First-principles data

DFT-PBEsol run on zinc-blende CdTe (F4̄3m), -1% uniaxial strain along [111] (remark: doubtful) finished: lattice thermal conductivity at 300 K, averaged over x, y and z = 6.209 W/(m K), average κL at 300 K (isotopically pure) = 6.365 W/(m K) [expt.: unstrained CdTe (F-43m): thermal conductivity = 6 W/(m K) (298 K, approximate value)]
DFT-r2SCAN run on CaAl2Ge2 (P-3m1) finished: V/N = 21 Å³ per atom [expt.: volume = 21.68 Å³/atom (293 K, diffraction)]
DFT-PBE run on CoMnC₂O₆ (R3̄), -0.75% biaxial strain in the (0001) plane (remark: doubtful) finished: theoretical bandgap = 0.3 eV
DFT-PBE run on LuOBr (P4/nmm) finished: V/N = 23 Å³ per atom [expt.: volume = 19.73 Å³/atom (293 K, diffraction)]